Calculated properties

1. Pd6Cu2B [P-3m1]: DFT-r2SCAN volumetric mass density 10.45 g cm⁻³, energy relative to competing phases 42 meV per atom, cohesive energy per atom 4.43 eV atom⁻¹, DOS at the Fermi level 0.36 per eV per atom
2. B6BrK3O10 [No. 160]: DFT-r2SCAN volumetric mass density 2.68 g cm⁻³, energy relative to competing phases -16 meV per atom, cohesive energy per atom 6.01 eV atom⁻¹
3. GdB9 [P-3m1]: DFT-r2SCAN volumetric mass density 4.05 g cm⁻³, energy relative to competing phases 15 meV per atom, cohesive energy per atom 6.30 eV atom⁻¹, DOS at the Fermi level 0.05 per eV per atom
4. P2O2Cl2F2 [P21/m]: r²SCAN+D4 volumetric mass density 2.16 g cm⁻³, energy relative to competing phases 65 meV per atom
5. Zr6CoBi2 [P-62m]: DFT-r2SCAN volumetric mass density 8.57 g cm⁻³, energy relative to competing phases -42 meV per atom, cohesive energy per atom 5.22 eV atom⁻¹, DOS at the Fermi level 0.66 per eV per atom
6. I2OTa [No. 59]: r²SCAN+rVV10 volumetric mass density 6.97 g cm⁻³, energy relative to competing phases -15 meV per atom, cohesive energy per atom 5.00 eV atom⁻¹
7. BaCrO6RuSr [No. 216]: DFT-r2SCAN volumetric mass density 6.48 g cm⁻³, energy relative to competing phases 26 meV per atom, cohesive energy per atom 5.46 eV atom⁻¹
8. Sr(SeCN)2 [C2/c]: r²SCAN+rVV10 volumetric mass density 3.50 g cm⁻³, energy relative to competing phases 264 meV per atom, cohesive energy per atom 5.05 eV atom⁻¹
9. Pd2TeCl2 [Imm2]: optB86b-vdW volumetric mass density 6.08 g cm⁻³, energy relative to competing phases 118 meV per atom, DOS at the Fermi level 0.22 per eV per atom
10. beta-HfNBr [R-3m]: r²SCAN+rVV10 volumetric mass density 8.23 g cm⁻³, energy relative to competing phases -157 meV per atom, cohesive energy per atom 6.27 eV atom⁻¹
11. CsRh2Te2 [No. 139]: DFT-PBE volumetric mass density 6.96 g cm⁻³, energy relative to competing phases 57 meV per atom, cohesive energy per atom 3.85 eV atom⁻¹, DOS at the Fermi level 1.16 per eV per atom
12. WO2I2 [I4/mmm]: DFT-PBE volumetric mass density 5.78 g cm⁻³, energy relative to competing phases -40 meV per atom, cohesive energy per atom 4.71 eV atom⁻¹, DOS at the Fermi level 0.21 per eV per atom [measured: WO2I2 (phase not stated): density = 6.39 g/cm³]
13. Br3Mn [No. 146]: r²SCAN+rVV10 volumetric mass density 4.51 g cm⁻³, energy relative to competing phases -7 meV per atom, cohesive energy per atom 2.90 eV atom⁻¹
14. Ga2Rh3Y [No. 74]: DFT-r2SCAN volumetric mass density 8.85 g cm⁻³, cohesive energy per atom 5.19 eV atom⁻¹, DOS at the Fermi level 0.50 per eV per atom
15. BiS2Tl [No. 194]: r²SCAN+rVV10 volumetric mass density 7.43 g cm⁻³, cohesive energy per atom 3.26 eV atom⁻¹
16. CuIn3S6Tl2 [No. 160]: DFT-r2SCAN volumetric mass density 6.16 g cm⁻³, energy relative to competing phases 37 meV per atom, cohesive energy per atom 3.39 eV atom⁻¹
17. NaYCo2O4 [P4/mmm]: DFT-r2SCAN volumetric mass density 5.41 g cm⁻³, energy relative to competing phases 193 meV per atom, cohesive energy per atom 5.21 eV atom⁻¹
18. Li2NaPd3 [No. 160]: DFT-r2SCAN volumetric mass density 5.96 g cm⁻³, energy relative to competing phases 56 meV per atom, cohesive energy per atom 3.03 eV atom⁻¹, DOS at the Fermi level 0.23 per eV per atom
19. Be2O7RuSr2 [No. 113]: DFT-r2SCAN volumetric mass density 4.35 g cm⁻³, energy relative to competing phases 151 meV per atom, cohesive energy per atom 5.41 eV atom⁻¹
20. BiCd2RbSe4 [No. 164]: DFT-r2SCAN volumetric mass density 5.65 g cm⁻³, energy relative to competing phases 31 meV per atom, cohesive energy per atom 2.71 eV atom⁻¹
21. TiNbO4(OH) [Pnma]: DFT-r2SCAN volumetric mass density 3.57 g cm⁻³, energy relative to competing phases 26 meV per atom, cohesive energy per atom 6.14 eV atom⁻¹
22. half-Heusler NiSbTi: DFT-PBEsol volumetric mass density 7.488 g cm⁻³, nearest-neighbor distance averaged over all atoms 2.543 Å, lattice constant a 5.873 Å, mean distance d_avg of the 8 nearest atoms from the Ni site 2.543 Å [measured: a = 5.878 Å (diffraction)]
23. CoMnVO4 [Imma]: r²SCAN+U volumetric mass density 4.99 g cm⁻³, energy relative to competing phases 58 meV per atom
24. monoclinic Cr5Te8: DFT-PBE volumetric mass density 6.43 g cm⁻³, energy relative to competing phases -8 meV per atom, cohesive energy per atom 3.27 eV atom⁻¹, DOS at the Fermi level 0.33 per eV per atom